DFT results

## SbP3O9 (C2221)
DFT-HSE06 results
calculated direct band gap: 6.19 eV
calculated band-gap energy (incl. SOC): 5.87 eV
calculated minimum direct band gap with spin-orbit coupling: 5.98 eV

## PtZnSr3O6 (R-3c), N(O)
DFT-HSE06 results
(+/0) CTL above the VBM: 0.64 eV
(+/0) CTL below the CBM: 3.76 eV
(0/-) CTL above the VBM: 1.79 eV
(0/-) CTL below the CBM: 2.60 eV

## ammonium hexachloroplatinate (Fm-3m)
r2SCAN+rVV10 results
bulk elastic modulus: 23 GPa

## Mo3W2V3 (Immm)
DFT-r2SCAN results
R at λ = 450 nm: 58 %
R at λ = 550 nm: 57 %
R at λ = 633 nm: 60 %
R at λ = 650 nm: 60 %

## CuInSnS4 (Imma), holes
HSE06 with spin–orbit coupling results
Seebeck coefficient (1e+18 cm⁻³ doping, 300 K): 702 μV/K
Seebeck coefficient (1e+19 cm⁻³ doping, 300 K): 504 μV/K
Seebeck coefficient (1e+20 cm⁻³ doping, 300 K): 310 μV/K
Seebeck coefficient (1e+21 cm⁻³ doping, 300 K): 130 μV/K

## BiLa6P2Te3 (C2/m)
r2SCAN+rVV10 results
400–700 nm absorption cross section per volume of a sphere in water in the small-particle limit: 8.8 μm²/μm³
700–1350 nm absorption cross section per volume of a sphere in water in the small-particle limit: 14 μm²/μm³

## BaUO6PF (P21/c)
DFT-r2SCAN results
√⟨u²⟩ per Cartesian component for Ba at 0 K: 0.042 Å
√⟨u²⟩ per Cartesian component for U at 0 K: 0.029 Å
√⟨u²⟩ per Cartesian component for P at 0 K: 0.042 Å
√⟨u²⟩ per Cartesian component for O at 0 K: 0.064 Å
√⟨u²⟩ per Cartesian component for F at 0 K: 0.065 Å

## Mn3B4 (Immm)
DFT-PBE results
average volume per atom: 8.0 Å³ per atom
observed: volume = 8.24 Å³/atom (diffraction)

## Y4As2TeSe (P2/m)
r2SCAN+rVV10 results
real part of the dielectric function at 633 nm: 4.3
imaginary permittivity ε″ at 633 nm: 1.9

## SnCoLi4O6 (C2)
r2SCAN+U shifted to the HSE06 gap results
E_onset (direct absorption, α = 1/μm): 3.33 eV
calculated E_onset − E_g: 0.17 eV
E_onset (direct absorption, α = 10/μm): 3.52 eV
direct absorption coefficient at 589 nm: 0.00 per μm
photovoltaic efficiency limit of a 0.5 μm film from direct optical transitions: 2.0 %

## BiOS (I4/mmm), p-type conduction
r2SCAN with spin–orbit coupling results
remark: The undoped crystal's own electrons and holes change the coefficient by 10 μV/K or more up to 10¹⁹ per cm³ at 600 K and up to 10²⁰ at 900 K, and the second set's often at heavier doping and lower temperature too. Those values hang on the gap, and on giving electrons and holes the same relaxation time. r2SCAN usually makes a gap too narrow. HSE06 gives these bands a gap of 0.92 eV
maximum power factor per unit relaxation time (PF/τ) at 300 K: 53 ×10¹⁰ W/(m K² s)
maximum power factor per unit relaxation time (PF/τ) at 600 K: 90 ×10¹⁰ W/(m K² s)
maximum power factor per unit relaxation time (PF/τ) at 900 K: 120 ×10¹⁰ W/(m K² s)

## Al3Ag (P63/mmc), lattice fixed to that of RuAl3
DFT-HSE06 results
calculated band gap: 0.00 eV

## HS2IO8 (P21/c)
r2SCAN+rVV10 results
hydrogen electric field gradient (V_zz): 2.60 ×10²¹ V/m²
EFG asymmetry parameter η at the H site: 0.15
magnitude of the H quadrupole coupling constant: 0.180 MHz
highest H NQR frequency: 0.141 MHz
iodine electric field gradient (V_zz): -214 ×10²¹ V/m²
EFG asymmetry parameter η at the I site: 0.11

## CuCs2Br5 (I4mm)
r2SCAN+rVV10 shifted to the HSE06 gap results
refractive index extrapolated to infinite wavelength: 2.74
high-frequency relative permittivity: 7.50
refractive index at 589 nm: 0.90
long-wavelength refractive-index anisotropy: 0.803
double refraction for 589 nm light: 0.297
E_onset (direct absorption, α = 1/μm): 1.13 eV

## Ni2TiMgSb2 (I-42d), p-type conduction
HSE06 with spin–orbit coupling results
maximum power factor per unit relaxation time (PF/τ) at 300 K: 11 ×10¹⁰ W/(m K² s)
maximum power factor per unit relaxation time (PF/τ) at 600 K: 38 ×10¹⁰ W/(m K² s)
maximum power factor per unit relaxation time (PF/τ) at 900 K: 71 ×10¹⁰ W/(m K² s)

## P-6m2 WC(10-10) on F-43m CdSe(100)
r2SCAN+rVV10 results
remark: this method failed a lab check: work of separation
interfacial work of separation: 1.20 J/m^2

## La2GeTe (R-3m)
r2SCAN+rVV10 results
occupied Ge 4p band center relative to the Fermi level: -0.75 eV
number of electrons in occupied 5s states per Te atom: 1.6
occupied Te 5s band center relative to the Fermi level: -11.18 eV
number of electrons in occupied 5p states per Te atom: 4.5
occupied Te 5p band center relative to the Fermi level: -2.92 eV

## Sn2HgSe3 (C2/c)
DFT-HSE06 results
calculated maximum bandgap in the neighbourhood of the Fermi energy: 0.726 eV
calculated HOMO-LUMO energy gap ΔE_HL: 0.726 eV

## Sn(100)/TaN-ended Ta2N(10−11) stack
r2SCAN+rVV10 results
interfacial work of separation: 1.88 J/m^2
interfacial work of adhesion (bounded above by 2γ of the metal): 1.19 J/m^2
contact angle: 0 degrees
metal–substrate distance: 2.08 Å

## GaBi25O39 (P1), Pb(Bi), at (0.25, 0.07, 0.58) on Wyckoff site 1a, growth optimized to form this defect
r2SCAN with HSE06 band edges results
remark: further charges may be stable
E_form at the VBM (q = +1): 0.77 eV
E_form at the VBM (q = 0): 1.23 eV
E_form at the VBM (q = -1): 1.83 eV

## TaScCN (R3m)
DFT-r2SCAN results
average volume per atom: 11.3 Å³ per atom

## Ni9Fe2Cr (P4/mmm)
DFT-r2SCAN results
net magnetization: 1.33 T
spin polarization P at the Fermi energy: 13 %

## Ga2Ca5Sb6 (Pbam), (100) surface, terminated by Ca (out of CaGa), with Ga (out of CaGa) and Sb beneath
r2SCAN+rVV10 results
E_vac − E_F: 2.38 eV

## Ga4BP5 (I-4m2)
PET-OMat-S+D3(BJ) (machine-learned potential) results
E_f: -0.28 eV per atom